Computed values

Task: estimate the AM05 result for zinc-blende ZnSe in F-43m (+2% biaxial strain in the (001) plane, other dimensions held).
Answer: energy relative to the unstrained cell 7.033 meV/atom and mean in-plane stress, positive in tension 2.358 GPa

Q: What does r2SCAN+rVV10 with independent particles and HSE06's gap, where absorption reaches 1 per μm give for rhombohedral SrNa2K2P2 in R-3m, rhombohedral (remark: by direct transitions alone, 0.14 eV above the indirect gap)?
A: The photon energy at which absorption reaches 1 per μm is 1.65 eV.

Q: What does PBEsol, at 300 K with vibrations give for tetragonal ordered Hg0.5Zn0.5Te in I-42d, tetragonal?
A: The volume at 300 K with vibrations by PBEsol is 31.16 Å³ per atom.

Q: What does DFT (r2SCAN) give for orthorhombic MoAgNaO4 in Imma, orthorhombic?
A: The density is 4.98 g/cm³, the energy above competing phases is -1 meV/atom and the cohesive energy is 4.77 eV/atom.

Q: What does DFT (r2SCAN) give for tetragonal GaInCs2Te4 in I-42m, tetragonal?
A: The formation energy is -0.9 eV per atom.

Task: estimate the r2SCAN+U result for monoclinic MnCoAc2O6 in C2/m, monoclinic.
Answer: density 8.96 g/cm³ and energy above competing phases -66 meV/atom

Q: What does TPSS give for rock-salt BaSe in Fm-3m, cubic (at 2 GPa)?
A: The volume is 35 Å³ per atom.
Experimentally, BaSe (Fm-3m) at ambient pressure has a volume of 35.94 Å³/atom (diffraction).

Task: estimate the r2SCAN+rVV10, from the optical spectrum result for Na2InSn in P4/mmm.
Answer: plasma energy of the free electrons 7.17 eV

Q: What does PBE0 give for cuprite Cu2O (-1.5% biaxial strain in the (001) plane)?
A: The computed band gap is 2.7 eV.
Experiment gives unstrained Cu2O (Pn-3m) a band gap of 2.1 eV (direct).

Q: What does hybrid DFT (HSE06) give for CsPaO3 in P63/mmc?
A: The computed least direct gap is 4.91 eV.

Task: estimate the DFT-PBE result for rhombohedral MnAg2TeO6 in R-3, rhombohedral.
Answer: volume 12 Å³ per atom

Task: estimate the DFT (r2SCAN) result for cubic ZrHfBa2O6 in Fm-3m, cubic.
Answer: electronic permittivity 4.41, lowest optical vibration at Γ 43 cm⁻¹, highest vibration at Γ, with the longitudinal shift 808 cm⁻¹ and mean frequency of the polar vibrations 139 cm⁻¹

Q: What does GW (G₀W₀@PBE) give for trigonal GaBP2 in P3m1, trigonal (+1% biaxial strain in the (0001) plane)?
A: The computed smallest direct gap is 1.684 eV.

Task: estimate the DFT (r2SCAN) result for rhombohedral Co4As3S5 in R3, rhombohedral.
Answer: computed band gap 0.0 eV

Q: What does PBEsol+DMFT at 600 K, paramagnetic give for cubic TcSrO3 in Pm-3m, cubic (double counting: following, kelvin: 600)?
A: The paramagnet's gap by DMFT is 0.7 eV, the paramagnet's largest lasting local moment along one axis by DMFT is 2.5 μB and the largest instantaneous local moment along one axis by DMFT is 2.72 μB.

Q: What does hybrid DFT (HSE06) give for triclinic BeSiB2O6 in P1, triclinic?
A: The computed least direct gap is 8.12 eV and the density is 2.78 g/cm³.